Calculated properties

| compound | symmetry | system | experiment | theory | mean atomic volume [Å³ per atom] |
|---|---|---|---|---|---|
| Sc2TiNi2 | Immm, #71 | - | - | r2SCAN meta-GGA | 17 |
| Y4Rh7As6 | Im-3m, #229 | - | - | r2SCAN meta-GGA | 17 |
| Sr3Ag4Zn2 | C2/m, #12 | - | - | r2SCAN meta-GGA | 26 |
| SrCaAgMg | Pm, #6 | 1/1 superlattice | - | HSE06 hybrid DFT | 34 |
| PtCrSbO6 | P42nm | - | - | r²SCAN+U | 11 |
| Cs2HfF6 | P-3m1, #164 | - | volume 19.65 Å³/atom (diffraction) | MS2 | 20 |
| Hf2ZrS6 | Cm, #8 | - | - | DFT (PBEsol) | 22 |
| NbCuAl2 | P4/mmm | - | - | r2SCAN meta-GGA | 15 |
| MnRhCuGa | F-43m, #216 | - | - | r2SCAN meta-GGA | 13 |
| La2Mn17 | R-3m, #166 | - | - | PET-OMat-S (machine-learned potential) | 14 |
| Hf6RuGa2 | P-62m, #189 | at a pressure of 8 GPa | - | CHGNet 0.3.0 (machine-learned potential) | 19 |
| TiZr2Ru4Ge2Si2 | Immm | - | - | HSE06 hybrid DFT | 16 |
| Ag2NiInF8 | P2/m, #10 | - | - | r²SCAN+U | 14 |
| BaNiPdP4 | I-4m2 | -1.5% uniaxial strain along [100] | - | r²SCAN+rVV10 | 19 |
| Al3Ga4P6As | R3m | - | - | MACE-MPA-0 (machine-learned potential) | 21 |
| CaMg5AlGa | C2/c, #15 | - | - | DFT (PBEsol) | 23 |
| NaInSnTe4 | I-4, #82 | - | - | HSE06 hybrid DFT | 39 |
| CdZnTe2 | I-42d | - | - | r²SCAN+rVV10 | 31 |
| AgCuPS4 | I-4, #82 | +0.75% biaxial strain parallel to (001) | - | r2SCAN meta-GGA | 22 |
| SnHf2SiO8 | Immm, #71 | - | - | DFT-LDA | 11 |
| Nb1.5Mo0.5O5 | C2/c, #15 | random substitutional alloy | - | r2SCAN meta-GGA | 12 |
| Rb4Ce3ScSe8 | R-3m, #166 | - | - | r²SCAN+rVV10 | 32 |
| Ag2O | R-3m, #166 | +3.6% biaxial strain parallel to (0001) | unstrained Ag2O (Pn-3m): volume 17.50 Å³/atom (diffraction) | r2SCAN meta-GGA | 15 |
| NbCuZn2 | Cmmm, #65 | - | - | optB88-vdW | 14 |